Computed values

orthorhombic Ni2BiTe (Pbcm); r2SCAN; CIELAB lightness: 79; a* value: 6; b* (CIELAB color): 8; CIELAB chroma C*: 10
orthorhombic ordered SrMg0.5Zn0.5Au (Ibam); r2SCAN; bare conduction-electron plasma energy Ep: 4.35 eV; minimum Drude plasma frequency over polarization directions: 2.89 eV; energy of the lowest-lying plasmon: 4.04 eV; width of the transparent window on the high-energy side of the plasmon: 0.00 eV; −ε′/ε″ (633 nm): 0.47; solar absorptance at zero transmittance: 34 %
Ti4BiSb (I4mm); r2SCAN; ε2^inter(3 eV): 13; ε2^inter(5 eV): 11
monoclinic PbPaF7 (P21/m); r2SCAN; EFG tensor eigenvalue Vzz for Pb: 7.83 ×10²¹ V/m²; EFG asymmetry parameter η at the Pb site: 0.88; EFG tensor eigenvalue Vzz for Pa: -10.2 ×10²¹ V/m²; EFG asymmetry parameter η at the Pa site: 0.51
trirutile-type MgTa2O6, -3% (001) biaxial strain; r2SCAN; lowest q = 0 optical phonon frequency ν_opt (minus sign if imaginary): 28.72 cm-1; relative permittivity εr (electronic contribution, averaged over directions): 4.724; directionally averaged long-wavelength refractive index: 2.174; birefringence Δn (ne − no): 0.115 [observed: unstrained MgTa2O6 (P42/mnm): refractive index = 2.18 (along c, direct focusing in a polarizing microscope)]
a-Fe87P13 (at.%); r2SCAN (remark: a learned potential made the glass); density (d): 7.274 g/cc; mean coordination number: 12.443; mean bond distance: 2.579 Å; E_form: -0.028 eV atom⁻¹
hexagonal Ti3S (P6322); PBEsol; theoretical density: 4.402 g/cc; average nearest-neighbor distance ⟨dNN⟩: 2.282 Å; length of lattice vector a: 5.393 Å; unit-cell parameter c: 5.261 Å; mean Ti-site bond distance (CN = 2): 2.282 Å
Ag2TeS3 (Cc), Cl on S's site, site 4a at 0.26 0.46 0.68; HSE06; E(0/+) - E_VBM: 1.16 eV; E_CBM - E(0/+): 1.11 eV; E(−/0) - E_VBM: 1.22 eV; E_CBM - E(−/0): 1.05 eV
rhombohedral Sc8N5 (R-3m); r2SCAN; temperature coefficient of resistivity at room temperature: 0.45 % per K; ρ(77 K): 2.0 uOhm cm; resistivity of a 8 nm nanowire along the most favorable of the three axes at room temperature: 37 uOhm cm; current-weighted electron mean free path at room temperature: 6.4 nm; Drude momentum relaxation time at room temperature: 15 fs; electronic part of the thermal conductivity at room temperature derived from the electrical resistivity via the W–F law: 21 W/m·K
BiPtS (P213); r2SCAN; B0: 105 GPa
cubic BaRaCaSO6 (F-43m); PBEsol; lowest q = 0 optical phonon frequency ν_opt (minus sign if imaginary): 116.1 cm-1; relative permittivity εr (electronic contribution, averaged over directions): 4.246; directionally averaged long-wavelength refractive index: 2.061; birefringence Δn (ne − no): 0.000
amorphous Hf57La43 oxynitride with 28% N; r²SCAN+rVV10 (remark: a learned potential made the glass; this method failed its lab check; its conductivities tend to be low); Allen–Feldman κ at 100 K: 0.394 W/m·K; Allen–Feldman κ at 150 K: 0.520 W/m·K; Allen–Feldman κ at 200 K: 0.610 W/m·K; Allen–Feldman κ at 250 K: 0.673 W/m·K; Allen–Feldman κ at 400 K: 0.770 W/m·K; Allen–Feldman κ at 500 K: 0.799 W/m·K
orthorhombic W2Si (Fddd); r2SCAN; total magnetic moment per atom: 0.00 μ_B/atom
monoclinic VOF3 (P21/c), p-type conduction; r²SCAN + spin-orbit coupling (remark: The holes are so heavy that they may hop rather than move in bands, which the calculation assumes); maximum PF/τ at room temperature: 6.4 ×10¹⁰ W/(m K² s); maximum PF/τ at 600 K: 5.8 ×10¹⁰ W/(m K² s); maximum PF/τ at 900 K: 5.4 ×10¹⁰ W/(m K² s)
monoclinic Ca3Zn2Sb4 (C2/m); r²SCAN+rVV10; formation energy per atom: -0.80 eV atom⁻¹
NaTl2WF6 (C2/m); r²SCAN+U; average volume per atom: 16.1 Å^3/atom